DFT results

Crystal; Symmetry; System; Theory; Remark; Result; lab value
KLi3Al4Se6; C2/m; -; HSE06 hybrid DFT; -; "calculated least direct gap 2.77 eV; calculated band gap with spin-orbit coupling 2.25 eV"; -
cubic ScTl₃F₆; Fm-3m; -; HSE06 hybrid DFT; -; "calculated least direct gap 4.38 eV; calculated band gap with spin-orbit coupling 3.74 eV; calculated least direct gap with spin-orbit coupling 4.11 eV"; -
triclinic C₁₂H₁₀Dy₂O₁₆; P-1; -; r2SCAN+rVV10; 4f levels left out; calculated least direct gap 3.69 eV; -
triclinic In₃Bi₂O₅F₅; P-1; -; r2SCAN meta-GGA; -; calculated least direct gap 2.75 eV; -
monoclinic RhSbO₄; P2₁/c; -; HSE06 hybrid DFT; -; "calculated least direct gap 2.49 eV; calculated band gap with spin-orbit coupling 2.41 eV; calculated least direct gap with spin-orbit coupling 2.49 eV"; -
cubic SnBaO₃; -; on the r2SCAN structure; B3LYP; -; calculated least direct gap 3.17 eV; smallest direct gap = 3.1 eV (cubic perovskite, single crystal, optical transmission)
monoclinic CsBrF₄; C2/c; -; HSE06 hybrid DFT; -; "calculated least direct gap 5.42 eV; calculated band gap with spin-orbit coupling 5.34 eV"; -
Sc2OCl3; C2/m; -; HSE06 hybrid DFT; -; "calculated least direct gap 1.44 eV; calculated band gap with spin-orbit coupling 1.44 eV"; -
cubic AmLiRb₂Cl₆; Fm-3m; -; HSE06 hybrid DFT; -; calculated least direct gap 3.10 eV; -
rhombohedral PtMnF₆; R-3; -; r2SCAN+U; -; "calculated least direct gap 2.31 eV; calculated band gap with spin-orbit coupling 2.27 eV"; -
orthorhombic BeCs₂Br₄; Pnma; -; HSE06 hybrid DFT; -; "calculated least direct gap 5.94 eV; calculated band gap with spin-orbit coupling 5.86 eV"; -
hexagonal Na₃As; P6₃cm; -; HSE06 hybrid DFT; -; "calculated least direct gap 0.72 eV; calculated band gap with spin-orbit coupling 0.65 eV"; -
ScV3O9; P21/m; -; HSE06 hybrid DFT; -; "calculated least direct gap 4.17 eV; density 3.80 g/cm³; energy above competing phases 103 meV/atom"; -
monoclinic SnTi₃O₇; P2₁/m; -; r2SCAN meta-GGA; -; "calculated least direct gap 1.88 eV; calculated band gap with spin-orbit coupling 1.67 eV"; -
spinel CrLiGeO₄; Imma; -; HSE06 hybrid DFT; -; calculated least direct gap 4.97 eV; -
cubic PtNiF₆; Fm-3m; -; HSE06 hybrid DFT; -; "calculated least direct gap 3.82 eV; calculated band gap with spin-orbit coupling 3.59 eV"; -
orthorhombic ZnCaSrSbAs; Cmc2₁; -; HSE06 hybrid DFT; -; "calculated least direct gap 1.39 eV; calculated band gap with spin-orbit coupling 0.63 eV; calculated least direct gap with spin-orbit coupling 1.32 eV"; -
tetragonal PaLaN₂Se; I4mm; -; HSE06 hybrid DFT; -; "calculated least direct gap 2.54 eV; calculated band gap with spin-orbit coupling 2.37 eV; calculated least direct gap with spin-orbit coupling 2.37 eV"; -
Cs3TaF8; P63mc; -; r2SCAN meta-GGA; -; "calculated least direct gap 4.72 eV; calculated band gap with spin-orbit coupling 4.63 eV"; -
rhombohedral Al₆Ge₅; R-3c; -; GW (G₀W₀@r2SCAN); -; "calculated least direct gap 1.11 eV; quasiparticle weight at valence top 0.76; quasiparticle weight at conduction bottom 0.77; calculated band gap with spin-orbit coupling 0.81 eV; calculated least direct gap with spin-orbit coupling 1.09 eV"; -
tetragonal Si₂H₂S₃; P-42₁c; -; r2SCAN+rVV10; -; calculated least direct gap 3.58 eV; -
monoclinic AcCsGeO₄; P2₁/m; -; HSE06 hybrid DFT; -; "calculated least direct gap 5.27 eV; calculated band gap with spin-orbit coupling 5.26 eV; calculated least direct gap with spin-orbit coupling 5.26 eV"; -
Be13C5N2; P4/mmm; -; r2SCANh; -; "calculated least direct gap 2.52 eV; density 2.36 g/cm³; energy above competing phases 39 meV/atom"; -
orthorhombic Sc₂SeS₂; Immm; -; HSE06+D3; -; "calculated least direct gap 2.48 eV; calculated band gap with spin-orbit coupling 1.86 eV; density 3.58 g/cm³; energy above competing phases 27 meV/atom"; -